Computed values

We ran r²SCAN + spin-orbit coupling on orthorhombic hydrogen chloride and found that its r2SCAN gap with the coupling is 6.44 eV.
We ran r²SCAN + spin-orbit coupling on ordered Rb0.5Li0.5Br (Cmcm) and found that its r2SCAN gap with the coupling is 4.98 eV.
When PtAcCsO3 (C2/m) is calculated with r²SCAN + spin-orbit coupling, the r2SCAN gap with the coupling is 0.78 eV.
In the lab, TaSbO4 (Pna21) shows a band gap of 3.7 eV (powder, diffuse reflectance). We ran r²SCAN + spin-orbit coupling on stibiotantalite (TaSbO4) and found that its r2SCAN gap with the coupling is 3.38 eV.
When (C3H6O)(Br2) (C2/c) is calculated with r²SCAN + spin-orbit coupling, the r2SCAN gap with the coupling is 2.55 eV.
We ran r²SCAN + spin-orbit coupling on TlVO9S2 (P2_12_12_1) and found that its r2SCAN gap with the coupling is 1.76 eV.
We ran r²SCAN + spin-orbit coupling on Cd2Ba5Sb4O2 (C2/m) and found that its r2SCAN gap with the coupling is 0.14 eV.
When Al2HgCaBr8 (R-3) is calculated with r²SCAN + spin-orbit coupling, the r2SCAN gap with the coupling is 3.39 eV.
We ran r²SCAN + spin-orbit coupling on Rb5Se3 (I4/m) and found that its r2SCAN gap with the coupling is 0.97 eV.
We ran r²SCAN + spin-orbit coupling on Cs2Sb4O11 (C2/m) and found that its r2SCAN gap with the coupling is 2.74 eV.
When LaSrLiO3 (Pnma) is calculated with r²SCAN + spin-orbit coupling, the r2SCAN gap with the coupling is 3.85 eV.
When C13H10BrNO2 (P-1) is calculated with r²SCAN + spin-orbit coupling, the r2SCAN gap with the coupling is 2.31 eV.
We ran r²SCAN + spin-orbit coupling on ordered Rb0.5K0.5RhO2 (P-6m2) and found that its r2SCAN gap with the coupling is 1.73 eV.
We ran r²SCAN + spin-orbit coupling on PbSr2Cs3Br9 (P-3m1) and found that its r2SCAN gap with the coupling is 3.68 eV.
When Sc3Na3GeO8 (R-3m) is calculated with r²SCAN + spin-orbit coupling, the r2SCAN gap with the coupling is 3.50 eV.
Measurements on Bi2SnS4 (hexagonal) find a band gap of 0.54 eV. We ran r²SCAN + spin-orbit coupling on Bi2SnS4 (R-3m) and found that its r2SCAN gap with the coupling is 0.30 eV.
As measured, PbO2 (β, P42/mnm) has an optical gap of 1.7 eV. When lead dioxide (I4/m) is calculated with r²SCAN + spin-orbit coupling, the r2SCAN gap with the coupling is 0.72 eV.
When ordered K1.5Li0.5BeH4 (P-3m1) is calculated with r²SCAN + spin-orbit coupling, the r2SCAN gap with the coupling is 5.10 eV.
We ran r²SCAN + spin-orbit coupling on ScNa3Sb2Te6 (C2/m) and found that its r2SCAN gap with the coupling is 1.20 eV.
We ran r²SCAN + spin-orbit coupling on K6H3ClF2 (C2/m) and found that its r2SCAN gap with the coupling is 3.99 eV.
When ReBaLi3N3 (R-3) is calculated with r²SCAN + spin-orbit coupling, the r2SCAN gap with the coupling is 0.91 eV.
We ran r²SCAN + spin-orbit coupling on MgLaON (Pmc2_1) and found that its r2SCAN gap with the coupling is 1.33 eV.
We ran r²SCAN + spin-orbit coupling on Mg2Li3SbS6 (C2/m) and found that its r2SCAN gap with the coupling is 1.31 eV.
We ran r²SCAN + spin-orbit coupling on ordered RbI0.125Br0.5Cl0.375 (R-3m) and found that its r2SCAN gap with the coupling is 4.60 eV.